crystalline Mo3ZrC4 on a HfO2 substrate, with 7 O/nm² at the interface was studied in r2SCAN (remark: a learned potential made the glass), where its Φm,vac (separated metal slab) equals 5.211 eV. Zr6Os7Ga16 (No. 225) was studied in r2SCAN, where its volume-specific absorption cross-section σ_abs/V of a small sphere in H₂O (400–700 nm) equals 20 μm²/μm³ and its volume-specific absorption cross-section σ_abs/V of a small sphere in H₂O (700–1350 nm) equals 4.9 μm²/μm³. Sr2CePuO6 (No. 14) was studied in r2SCAN+U, where its energy above the convex hull equals 26 meV per atom and its volumetric mass density equals 6.87 g/cm³. Within r2SCAN+rVV10, Cs2Bi2US6 (No. 12) is found to have a maximum local spin magnetic moment μ_spin within a sphere of 1.92 μ_B. BaMg3Pt2 (No. 12) was studied in r2SCAN, where its density of states at the Fermi energy equals 0.32 per eV per atom. Within r2SCAN+rVV10 shifted to the HSE06 gap, C28H22N8O6 (No. 2) is found to have a RI (long-wavelength limit) of 1.81, an electronic dielectric constant of 3.29, a RI at 589 nm of 1.87, a birefringence Δn at long wavelengths of 0.515, a birefringence at a wavelength of 589 nm of 0.602 and an Abbe's number of 17. AgAlO2 (P2/m) was studied in r2SCAN, where its mean atomic volume equals 14.6 Å³ per atom. Experimentally, AgAlO2 (P63/mmc) has a volume of 11.09 Å³/atom (diffraction). Sc3Co4Pd2In3 (P-3m1) (double counting: fixed, bands: r2scan, kelvin: 600) was studied in r2SCAN+DMFT at 600 K with a fixed double counting, paramagnetic, where its calculated paramagnetic-phase band gap from dynamical mean-field theory equals 0.0 eV, its largest dynamically screened local magnetic moment along a single axis in the paramagnetic phase (DMFT) equals 0.60 μ_B and its largest unscreened (instantaneous) local moment along one axis within DMFT equals 1.49 μ_B. RbFePdF6 (No. 149) was studied in r2SCAN+U, where its heat of formation equals -2.33 eV per atom. Within r2SCAN+rVV10, HfP2S6 (No. 146) is found to have an elastic tensor component C11 of 70.5 GPa, an elastic tensor component C12 of 20.4 GPa, an elastic tensor component C13 of 2.0 GPa, an elastic tensor component C33 of 29.2 GPa, an elastic tensor component C44 of 7.7 GPa and an elastic tensor component C14 of -0.5 GPa. Zn3ScGaO6 (R3m) was studied in HSE06, where its calculated E_gap equals 3.41 eV. Within r2SCAN, V3S4 (trivanadium tetrasulfide) (No. 176) (T = 300 K) is found to have a median free path ℓ of the phonons that carry heat of 39 nm, a median heat-carrier speed of 3.0 km s⁻¹ and a median τ of heat-carrying phonons of 14 ps. CuZn2In (P21/m) was studied in r2SCAN, where its closest Cu–Zn contact distance equals 2.51 angstrom and its closest Cu–In contact distance equals 2.58 angstrom. FeCoNi2B2 (No. 111) was studied in PBEsol, where its volumetric mass density equals 8.26 g/cm³, its formation energy with respect to competing phases equals 32 meV per atom and its density of states at the Fermi energy equals 0.73 per eV per atom. Within PET-OMat-S (machine-learned potential), FeCu3Ni3 (No. 160) is found to have a G_VRH of 67.38 GPa, an isotropic Young's modulus in the Voigt–Reuss–Hill (VRH) scheme of 177.8 GPa, an elastic modulus C11 of 277.3 GPa, an elastic modulus C12 of 121.1 GPa, an elastic modulus C13 of 94.27 GPa and an elastic modulus C33 of 304.4 GPa. Within r2SCAN, a random alloy of Cu2SiSe0.75S2.25 (Cc) is found to have a mean nearest-neighbour Cu–Se distance of 2.42 angstrom, a mean nearest-neighbour Cu–S distance of 2.29 angstrom, a mean nearest-neighbour Si–Se distance of 2.29 angstrom and a mean nearest-neighbour Si–S distance of 2.18 angstrom. CaCuP2O7 (No. 14) was studied in r2SCAN, where its pressure derivative of the highest mode frequency equals 5.6 cm-1/GPa, its mode Grüneisen parameter of the highest-frequency phonon equals 0.34, its minimum mode Grüneisen parameter γ_min (ω ≥ 50 cm-1) equals -0.5 and its volumetric elastic modulus equals 72 GPa. Ba3Mg9Ag2 (No. 71) was studied in r2SCAN, where its mean atomic volume equals 29.8 Å³ per atom. Within r2SCAN, AgAlP2S6 (No. 43) is found to have an elastic tensor component C44 of 21.7 GPa, an elastic tensor component C55 of 7.9 GPa and an elastic tensor component C66 of 20.1 GPa. Electron transport in Pb2O(SeO4) (No. 12) was studied in r2SCAN + SOC, where its 300 K Seebeck coefficient when doped to 1e+18 carriers per cubic centimeter equals -488 uV/K, its 300 K Seebeck coefficient when doped to 1e+19 carriers per cubic centimeter equals -291 uV/K, its 300 K Seebeck coefficient when doped to 1e+20 carriers per cubic centimeter equals -114 uV/K and its 300 K Seebeck coefficient when doped to 1e+21 carriers per cubic centimeter equals -28 uV/K. CoSbO3 (No. 147) was studied in r2SCAN+U+rVV10, where its heat of formation equals -1.44 eV per atom. The (100) surface of SrLaCrO4 (I4mm) (ending in SrLaCrO4 over SrLaCrO4, from the bulk band edges) was studied in r2SCAN+U, where its surface EA equals 0.98 eV. Sr9Cu2Zn4O14 (C2/m) was studied in r2SCAN, where its bulk modulus equals 93 GPa. C6H4HgN4S2 (C2/c) was studied in r2SCAN+rVV10, where its principal EFG component Vzz at the S site equals 19.8 ×10²¹ V/m², its S-site field-gradient asymmetry parameter equals 0.70, its absolute value of eQV_zz/h at the sulfur nucleus equals 33.3 MHz and its frequency of the uppermost S NQR line equals 17.9 MHz. CuRhSiS4 (Imma) was studied in r2SCAN shifted to the HSE06 gap, where its refractive index na at 589 nm equals 4.01, its refractive index along the b axis at 589 nm equals 3.86 and its c-axis refractive index at 589 nm equals 3.65. Zr2Fe2Ir2GaAl (P-4m2) was studied in r2SCAN, where its elastic tensor component C11 equals 276 GPa, its elastic tensor component C12 equals 90.7 GPa, its elastic tensor component C13 equals 144 GPa, its elastic tensor component C33 equals 233 GPa, its elastic tensor component C44 equals 86.6 GPa and its elastic tensor component C66 equals 30.2 GPa. Within r2SCAN, Na2LiNpS4 (No. 10) is found to have an energy above the convex hull of 71 meV per atom, a cohesive energy (E_coh) of 4.01 eV per atom, a volumetric mass density of 4.08 g/cm³ and a heat of formation with spin-orbit effects included of -1.531 eV per atom. Within MS-B86bl, SrPdZnAs2 (I-4m2) (remark: doubtful: it includes the strain energy of another functional's geometry) is found to have a heat of formation of -0.66 eV per atom. Within HSE06, Ba5BiI5 (No. 12) is found to have a calculated E_gap of 0.00 eV. Within r2SCAN+rVV10 shifted to the HSE06 gap, C6H6BBrO2 (bromobenzeneboronic acid) (No. 2) is found to have a threshold energy for direct absorption of 1 per micrometer of 4.70 eV, a calculated optical absorption onset relative to Eg of 0.16 eV, a threshold energy for direct absorption of 10 per micrometer of 4.77 eV, a direct absorption coefficient at 589 nm of 0.00 per μm and a maximum theoretical PV efficiency for a 0.5-micrometer-thick absorber (direct absorption only) of 0.0 %. Within r2SCAN+rVV10 shifted to the HSE06 gap, C20H14MnO10 (P-1) is found to have a RI (long-wavelength limit) of 1.82, an electronic dielectric constant of 3.31, a RI at 589 nm of 1.89, a birefringence Δn at long wavelengths of 0.553, a birefringence at a wavelength of 589 nm of 0.658 and a threshold energy for direct absorption of 1 per micrometer of 2.40 eV. Within r2SCAN, Y2Ag (Cmcm) is found to have an absorptive part of the interband relative permittivity at 3 eV of 7.1 and an absorptive part of the interband relative permittivity at 5 eV of 4.2.